{"formula": "Sr3Ga9Al2", "sg": "Immm", "xc": "r²SCAN", "position of the reflectivity dip [nm]": 740, "reflectance at the local minimum of the reflection spectrum [%]": 59}
{"formula": "lithium scandium chromium oxide (LiScCr2O8)", "sg": "#119", "xc": "r²SCAN", "shortest Cr–O distance [Å]": 1.63, "shortest Sc–O distance [Å]": 2.14, "shortest Li–O distance [Å]": 2.18}
{"formula": "Pt2Si (diplatinum silicide)", "sg": "#157", "xc": "r2SCAN+SOC", "density of states within about 0.4 eV of the Fermi energy [states/eV per atom]": 0.187}
{"formula": "Na4Li2Co2O5", "sg": "P42/mnm", "xc": "r2SCAN+U", "D_calc [g/cc]": 2.89, "formation energy with respect to competing phases [meV per atom]": 151}
{"formula": "CaCu3In2 intermetallic", "sg": "#63", "xc": "r²SCAN", "Ca 3d contribution to N(EF) in states per eV per Ca atom": 0.44, "Cu 3d contribution to N(EF) in states per eV per Cu atom": 0.10, "In 5s contribution to N(EF) in states per eV per In atom": 0.065, "In 5p contribution to N(EF) in states per eV per In atom": 0.54}
{"formula": "Mg2CaBN3", "sg": "#194", "xc": "GGA-PBEsol", "elastic tensor component C33 [GPa]": 242.5, "elastic tensor component C44 [GPa]": 20.55, "Poisson's ratio (Voigt–Reuss–Hill average)": 0.358, "aggregate compressional wave velocity VP [km/s]": 7.182, "vt (polycrystal) [km/s]": 3.376, "Debye temperature ΘD from the average sound velocity [K]": 467.2}
{"formula": "C16H20CoN14S2(111)", "sg": "#2", "case": "terminated by S (out of HNS) over CH, HN (out of HNS) and CH2, from the bulk band edges", "xc": "r2SCAN+rVV10", "CBM depth below vacuum [eV]": 3.97}
{"formula": "MgAuZn4 intermetallic", "sg": "#63", "xc": "r²SCAN", "plasma frequency [eV]": 6.97, "Fermi velocity vF (rms) [×10⁵ m/s]": 10.0, "product of resistivity and mean free path [×10⁻¹⁶ Ω m²]": 10.8, "smallest principal plasma frequency [eV]": 6.50, "maximum plasma energy ħω_p [eV]": 7.72, "ρλ product along the best axis [×10⁻¹⁶ Ω m²]": 8.86}
{"formula": "terbium gallium oxide (Tb3GaO6)", "sg": "#36", "xc": "r²SCAN", "number of electrons in occupied 2p states per O atom": 4.9, "band center ε_2p − E_VBM of occupied O states [eV]": -1.73}
{"formula": "Pb3Br5Cl", "sg": "#12", "xc": "r2SCAN+rVV10", "formation energy per atom [eV/atom]": -1.06}
{"formula": "Ag2HgSiSe2S2", "sg": "#5", "case": "holes", "xc": "HSE06 + SOC", "(PF/τ)_max (300 K) [×10¹⁰ W/(m K² s)]": 9.4, "(PF/τ)_max (600 K) [×10¹⁰ W/(m K² s)]": 27, "(PF/τ)_max (900 K) [×10¹⁰ W/(m K² s)]": 42}
{"formula": "CaYCo4", "sg": "F-43m", "xc": "r²SCAN", "real part of the relative permittivity at 633 nm": -9.8, "imaginary part of the dielectric function at 633 nm": 22}
{"formula": "barium strontium technetium nitride (Ba3SrTc2N6)", "sg": "#164", "xc": "r²SCAN", "mean Bader charge on barium atoms [e]": 1.49, "mean Bader charge on strontium atoms [e]": 1.55, "mean Bader charge on technetium atoms [e]": 1.18, "mean Bader charge on nitrogen atoms [e]": -1.40}
{"formula": "NiRh3 intermetallic", "sg": "#139", "xc": "r²SCAN", "formation energy per atom [eV/atom]": 0.02}
{"formula": "Y6Sb2Te3Se", "sg": "C2/m", "xc": "HSE06", "calculated electronic band gap Eg with SOC included [eV]": 0.00}
{"formula": "lanthanum plutonium oxide (La2PuO6)", "sg": "#71", "xc": "r2SCAN+U", "magnetization [T]": 0.18}
{"formula": "CsRb2TlCl6", "sg": "R3", "xc": "r²SCAN", "average volume per atom [Å3/atom]": 37.5}
{"formula": "lithium strontium tantalum oxide (Li6Sr3Ta2O11)", "sg": "#51", "case": "evaluated at temperature T = 300 K", "xc": "r²SCAN", "phonon frequency at which cumulative κ_lat reaches 50% of the total [cm⁻¹]": 55, "phonon frequency at which cumulative κ_lat reaches 90% of the total [cm⁻¹]": 156}
{"formula": "α-dibismuth trimolybdenum dodecaoxide", "case": "Al_{i}", "xc": "r2SCAN, against HSE06's band edges", "deepest defect energy level (above the VBM or below the CBM, whichever is closer) [eV]": 1.08}
{"formula": "rubidium uranium plutonium selenide (Rb2UPuSe6)", "sg": "#225", "xc": "r2SCAN+rVV10", "main component Vzz of the EFG tensor at Rb [×10²¹ V/m²]": 0.19, "quadrupole asymmetry parameter for rubidium": 0.00, "abs(CQ) for Rb [MHz]": 0.612, "highest ν_NQR(Rb) [MHz]": 0.306, "main component Vzz of the EFG tensor at Se [×10²¹ V/m²]": -2.96, "quadrupole asymmetry parameter for selenium": 0.74}
{"formula": "cubic Rh2P(100) with a cubic NbN(100) overlayer", "xc": "r2SCAN+rVV10", "work of separation [J/m^2]": 3.30, "shortest interatomic distance across the interface [Å]": 2.28, "Φ(NbN) − Φ(Rh2P) [eV]": -1.35}
{"formula": "CuAlS2 (copper aluminum disulfide)", "sg": "#156", "xc": "HSE06", "calculated band-gap energy [eV]": 2.36, "expt.": "CuAlS2 (I-42d): band gap = 3.5 eV (optical absorption and thermoreflectance)"}
{"formula": "mercury zinc selenide (HgZn5Se6)", "sg": "#156", "xc": "r2SCAN+rVV10", "mh* (harmonic average over directions) [mₑ]": 0.335}
{"formula": "Gd2SiI2", "sg": "#164", "xc": "r2SCAN+rVV10", "electron affinity EEA of the free-standing monolayer [eV]": 4.54, "monolayer thickness excluding van der Waals radii [Å]": 7.20, "lattice strain on going from bulk to free-standing monolayer [%]": 0.0, "bulk interlayer spacing [Å]": 10.66, "min. interlayer contact length [Å]": 4.24}